{"compound": "Mo2K2O7", "space_group": "P-1", "method": "HSE06", "formation energy [eV per atom]": -2.07}
{"compound": "MgPbSSe", "space_group": "P4/mmm", "method": "LDA", "formation energy [eV per atom]": -0.84}
{"compound": "Ga3Sc5", "space_group": "P63/mcm", "method": "BEEF-vdW", "formation energy [eV per atom]": -0.50, "lab value": "formation enthalpy -475.2 kJ/mol (powder, 298 K, direct synthesis calorimetry)"}
{"compound": "InTl5Au6Ba2", "space_group": "Pm", "method": "HSE06", "remark": "doubtful: it includes the strain energy of another functional's geometry", "formation energy [eV per atom]": -0.37}
{"compound": "Ag2Zn3", "space_group": "Immm", "method": "r²SCAN", "formation energy [eV per atom]": 0.00}
{"compound": "Co21GaHfB6", "space_group": "Fm-3m", "system": "random alloy", "method": "r²SCAN", "formation energy [eV per atom]": -0.17}
{"compound": "Y8C3N12", "space_group": "P-31m", "method": "HSE06", "formation energy [eV per atom]": -1.26}
{"compound": "AmNaFr2I6", "space_group": "Fm-3m", "method": "r2SCAN+rVV10", "formation energy [eV per atom]": -1.55}
{"compound": "PtFe4", "space_group": "I4/m", "method": "MS2", "remark": "doubtful: it includes the strain energy of another functional's geometry", "formation energy [eV per atom]": -0.11}
{"compound": "RuNiNb2", "space_group": "Pmma", "system": "4 + 4 superlattice", "method": "LDA", "remark": "doubtful: it includes the strain energy of another functional's geometry", "formation energy [eV per atom]": -0.14}
{"compound": "Pt3PdGe2", "space_group": "Pmc21", "method": "LDA", "remark": "doubtful: it includes the strain energy of another functional's geometry", "formation energy [eV per atom]": -0.42}
{"compound": "NbMnFeAl", "space_group": "F-43m", "method": "r²SCAN", "formation energy [eV per atom]": -0.20}
{"compound": "AgPtTa6", "space_group": "Pm-3", "method": "mBEEF", "formation energy [eV per atom]": -0.14}
{"compound": "BaCa3S4", "space_group": "P63/mmc", "method": "r2SCAN+rVV10", "formation energy [eV per atom]": -2.44}
{"compound": "InScCu4", "space_group": "F-43m", "method": "HSE06", "formation energy [eV per atom]": -0.31}
{"compound": "CsCl-type TlBr", "space_group": "Pm-3m", "method": "PET-MAD (a learned potential that was trained on r2SCAN), at its own relaxed structure and not DFT's", "formation energy [eV per atom]": -0.99, "lab value": "formation enthalpy -41.2 kcal/mol (298 K)"}
{"compound": "CaMnSb2", "space_group": "P4/nmm", "method": "r²SCAN", "formation energy [eV per atom]": -0.69}
{"compound": "YCd4O(BO3)3", "space_group": "Cm", "method": "r²SCAN", "formation energy [eV per atom]": -2.25}
{"compound": "Zn3Tl2Cl8", "space_group": "C2/m", "method": "r2SCAN+rVV10", "formation energy [eV per atom]": -1.32}
{"compound": "Pd3RhSb2", "space_group": "Ibam", "method": "r²SCAN", "formation energy [eV per atom]": -0.43}
{"compound": "Zn2Na14S9", "space_group": "P-3", "method": "r²SCAN", "formation energy [eV per atom]": -1.23}
{"compound": "Ta3FeN6", "space_group": "Ia-3", "method": "r2SCAN+rVV10", "formation energy [eV per atom]": -1.02}
{"compound": "PdPtZn2", "space_group": "P4/mmm", "method": "r²SCAN", "formation energy [eV per atom]": -0.62}
{"compound": "CdAg2Mg", "space_group": "P4/mmm", "method": "r²SCAN", "formation energy [eV per atom]": -0.14}
{"compound": "SnSr2Te5", "space_group": "Cm", "method": "HSE06", "remark": "doubtful: it includes the strain energy of another functional's geometry", "formation energy [eV per atom]": -0.89}
{"compound": "AlB2-type HfB2", "space_group": "P6/mmm", "method": "MS2", "remark": "doubtful: it includes the strain energy of another functional's geometry", "formation energy [eV per atom]": -1.02, "lab value": "formation enthalpy -335.98 kJ/mol (AlB2 type, 298 K)"}
{"compound": "Bi2Mo2O9", "space_group": "P21/c", "method": "HSE06", "formation energy [eV per atom]": -1.67}
{"compound": "HgZn4Te5", "space_group": "R3m", "method": "PET-OMat-S (machine-learned potential)", "formation energy [eV per atom]": -0.40}
{"compound": "Al3GaP3Sb", "space_group": "R3m", "method": "LDA", "formation energy [eV per atom]": -0.40}
{"compound": "ZnBaO2", "space_group": "R-3m", "method": "r²SCAN", "formation energy [eV per atom]": -2.11}
{"compound": "Ag3KO2", "space_group": "Ibam", "method": "r²SCAN", "formation energy [eV per atom]": -0.51}
{"compound": "Zn3AuLa", "space_group": "I4mm", "method": "r²SCAN", "formation energy [eV per atom]": -0.50}